DFT results

## MgFeAlTe4 (space group P3m1)
r²SCAN results
magnetic moment: 0.00 μB per atom

## Mg3HfTi2Ag6 (space group Cmmm), +2% uniaxial strain along [100]
MS-PBEl results
magnetic moment: 0.26 μB per atom

## Zr2FeZn3 (space group #166)
r²SCAN results
ΔH_f: -0.26 eV per atom

## AuRhSe4 (space group #12)
r²SCAN results
CIE L*: 80
CIELAB a*: -1
CIELAB yellow-blue coordinate b*: 4
C*: 4

## Ba2HgTe3 (space group #62)
r²SCAN results
magnetic moment: 0.00 μB per atom

## Ba5B4TeO14 (space group P4/mnc)
r²SCAN results
highest longitudinal-optic (LO) polar mode frequency: 1446 cm-1

## SrPdAg2In (space group Imm2)
r²SCAN results
CIE L*: 86
CIELAB a*: 2
CIELAB yellow-blue coordinate b*: 10
C*: 11

## GaAlO3 (space group #33)
HSE06 results
calculated bandgap energy: 5.29 eV
lab value: GaAlO3 (alloy, R-3c): band gap = 6.45 eV (film, XPS energy-loss onset)

## Y2Cu2Te (space group #187)
PBEsol results
incompressibility: 78 GPa

## Ag2CdSiSeTe3 (space group #8), Cm ordered phase, 50% dissimilar pairs
PBE0-1/3 results
calculated bandgap energy: 2.29 eV

## Tl3Pr2DyTe6 (space group C2/m)
r2SCAN+rVV10 results
hole effective mass at 2° from the c* axis: 0.19 m_e
effective mass of holes in the plane normal to that direction: 0.25 m_e

## Ba2CuZn2 (space group #12)
r²SCAN results
incompressibility: 26 GPa

## SnHgS2 (space group #156)
LDA results
remark: doubtful: it relaxed to a cell whose proportions differ from the given one's by over 8%
lowest optical phonon frequency at Γ (imaginary shown as negative): 22.27 cm-1

## BaIr5B3 (space group Cm)
r²SCAN results
D_calc: 13.52 g/cm3
energy above the lowest-energy combination of other phases: 27 meV/atom
cohesive energy: 6.63 eV per atom
total DOS at the Fermi energy: 0.40 per eV per atom

## WO3 (space group #129)
LDA (VWN) results
calculated bandgap energy: 0.53 eV
lab value: WO3 (P21/c): band gap = 2.7 eV (indirect)

## Al2S3 (space group R-3)
HSE06 results
calculated bandgap energy: 3.18 eV
lab value: Al2S3 (α, P61): band gap = 4.1 eV (300 K)

## Ag6AuSn (space group #187)
r²SCAN results
cell volume per atom: 18.0 Å³/atom

## CsTiON (space group #29)
r²SCAN results
cell volume per atom: 19.2 Å³/atom

## monoclinic SrNb2O6
r²SCAN results
hole effective mass at 7 degrees from the direction perpendicular to the bc plane: 4.5 m_e
effective mass of holes at 7° to the c-axis: 10 m_e
m_h* along b: 16 m_e

## PtAu2 (space group #12), [100] axis strained uniaxially by +2.4%
CHGNet 0.3.0 (machine-learned potential) results
lowest optical phonon frequency at Γ (imaginary shown as negative): 43.71 cm-1

## MgHg4Se5 (space group I-4m2), interstitial H
a hydrogen-like model (on r2SCAN+rVV10's band mass) results
remark: a hydrogen-like estimate
energy separation between the deepest defect level and the nearest band edge: 0.00 eV
E_C − E_D: 0.00 eV

## MgZn2S2Te (space group #156)
PET-MAD-S 1.6+D3(BJ) (machine-learned potential) results
remark: without LO-TO splitting
highest phonon wavenumber at q = 0 (without LO–TO splitting): 358 cm-1

## Sr2SnO4 (space group #138), +3.6% biaxial strain parallel to (001), zero out-of-plane strain
HSE06 results
calculated smallest direct gap: 3.978 eV
lab value: unstrained Sr2SnO4 (Cmce): optical gap = 4.6 eV (roughly, at an unstated temperature, by optical absorption)

## LiAgC2 (space group #187), (11-20) slab, 9.4 Å thin film
optB88-vdW results
surface electron affinity χ: 4.50 eV